hybrid DFT (HSE06) predicts that PbY2NpO8 (Cmmm) has a computed Eg^dir of 2.99 eV.
DFT (r2SCAN) gives triclinic AuY3O6 (P-1, no. 2) a computed Eg^dir of 2.43 eV and a computed Eg (with SOC) of 2.32 eV.
hybrid DFT (HSE06) predicts that monoclinic Mn3CaO5 (P21/m, no. 11) has a computed Eg^dir of 0.63 eV.
DFT (r2SCAN) gives strontium hexagallate magnetoplumbite a computed Eg^dir of 2.90 eV.
hybrid DFT (HSE06) predicts that NiScF6 (R-3) has a computed Eg^dir of 3.66 eV.
hybrid DFT (HSE06) predicts that cubic Rb2FrSb (Fm-3m, no. 225) has a computed Eg^dir of 1.32 eV, a computed Eg (with SOC) of 1.04 eV and a computed minimum direct band gap with spin-orbit coupling of 1.12 eV.
hybrid DFT (HSE06) gives orthorhombic lithium magnesium germanate (Pmn21, no. 31) a computed Eg^dir of 5.85 eV and a computed Eg (with SOC) of 5.85 eV. Experiment gives it a band gap of 5.47 eV (orthorhombic Pmn2_1, powder, 300 K, diffuse reflectance spectroscopy).
hybrid DFT (HSE06) gives monoclinic HfCu2Te3 (Cc, no. 9) a computed Eg^dir of 1.55 eV, a density of 6.53 g/cm³ and an energy relative to competing phases of 210 meV per atom.
hybrid DFT (HSE06) predicts that Ba3Ta2S8 (R-3m) has a computed Eg^dir of 3.33 eV, a computed Eg (with SOC) of 3.10 eV and a computed minimum direct band gap with spin-orbit coupling of 3.31 eV.
hybrid DFT (HSE06) predicts that orthorhombic Ge2SiO6 (Ibam, no. 72) has a computed Eg^dir of 5.95 eV and a computed Eg (with SOC) of 5.90 eV.
hybrid DFT (HSE06) gives triclinic C17H15CuNO4 (P-1, no. 2) a computed Eg^dir of 3.34 eV.
B3LYP gives defect pyrochlore silver metaantimonate (on the r2SCAN structure) a computed Eg^dir of 2.38 eV. Measurements on it find a band gap of 2.3 eV (powder, spectroscopic ellipsometry).
hybrid DFT (HSE06) gives orthorhombic NbCs3Te2S2 (Fmm2, no. 42) a computed Eg^dir of 2.43 eV, a computed Eg (with SOC) of 2.30 eV and a computed minimum direct band gap with spin-orbit coupling of 2.36 eV.
DFT (r2SCAN) gives tetragonal ScBa2HO3 (I4mm, no. 107) a computed Eg^dir of 4.26 eV.
hybrid DFT (HSE06) predicts that Rb2NaUBr6 (P21/c) has a computed Eg^dir of 3.12 eV.
hybrid DFT (HSE06) gives Fr2RbTlCl6 (Fm-3m) a computed Eg^dir of 3.91 eV, a computed Eg (with SOC) of 3.78 eV and a computed minimum direct band gap with spin-orbit coupling of 3.90 eV.
hybrid DFT (HSE06) predicts that trigonal Be2NOF5 (P3, no. 143) has a computed Eg^dir of 4.42 eV.
r2SCAN+rVV10 predicts that triclinic C13H12N4O7 (P-1, no. 2) has a computed Eg^dir of 2.11 eV.
hybrid DFT (HSE06) gives monoclinic Ag2Ba3S4 (C2/m, no. 12) a computed Eg^dir of 2.64 eV and a computed Eg (with SOC) of 2.62 eV.
hybrid DFT (HSE06) gives BiSnTe4 (P-3m1) a computed Eg^dir of 0.48 eV.
hybrid DFT (HSE06) predicts that monoclinic CeK2Br4F2 (C2/m, no. 12) has a computed Eg^dir of 2.26 eV and a computed Eg (with SOC) of 2.17 eV.
hybrid DFT (HSE06) gives orthorhombic Tl3In2O10H5 (Pmn21, no. 31) a computed Eg^dir of 1.93 eV and a computed Eg (with SOC) of 1.91 eV.
hybrid DFT (HSE06) gives RaFe2F7 (P-1) a computed Eg^dir of 3.33 eV and a computed Eg (with SOC) of 1.16 eV.
hybrid DFT (HSE06) predicts that monoclinic Ti2Sm3NaSb2O14 (C2/m, no. 12) (remark: 4f levels left out) has a computed Eg^dir of 4.05 eV, a computed Eg (with SOC) of 4.00 eV and a computed minimum direct band gap with spin-orbit coupling of 4.00 eV.
hybrid DFT (HSE06) predicts that trigonal CdRbAsF6 (P312, no. 149) has a computed Eg^dir of 5.67 eV and a computed Eg (with SOC) of 5.60 eV.
hybrid DFT (HSE06) predicts that C5H5CuN4 (Pca21) has a computed Eg^dir of 3.06 eV and a computed Eg (with SOC) of 3.02 eV.
GW (G0W0@r2SCAN) gives triclinic Te3SeO8 (P-1, no. 2) a computed Eg^dir of 4.46 eV, a quasiparticle weight at the valence band maximum of 0.77, a QP weight at the CBM of 0.81, a computed Eg (with SOC) of 4.35 eV and a computed minimum direct band gap with spin-orbit coupling of 4.38 eV.
hybrid DFT (HSE06) predicts that TlTm2CuS4 (Cmcm) (remark: 4f levels left out) has a computed Eg^dir of 2.18 eV, a computed Eg (with SOC) of 1.72 eV and a computed minimum direct band gap with spin-orbit coupling of 2.16 eV.
hybrid DFT (HSE06) gives Cs2NpSnS4 (P2/m) a computed Eg^dir of 1.36 eV.
hybrid DFT (HSE06) predicts that monoclinic CdCu2GeTe3Se (Cm, no. 8) has a computed Eg^dir of 0.67 eV.
DFT (r2SCAN) predicts that tetragonal GaB4As5 (I-4, no. 82) has a computed Eg^dir of 2.21 eV.
hybrid DFT (HSE06) predicts that Tl2AuBr5 (C2/m) has a computed Eg^dir of 1.57 eV, a computed Eg (with SOC) of 1.37 eV and a computed minimum direct band gap with spin-orbit coupling of 1.56 eV.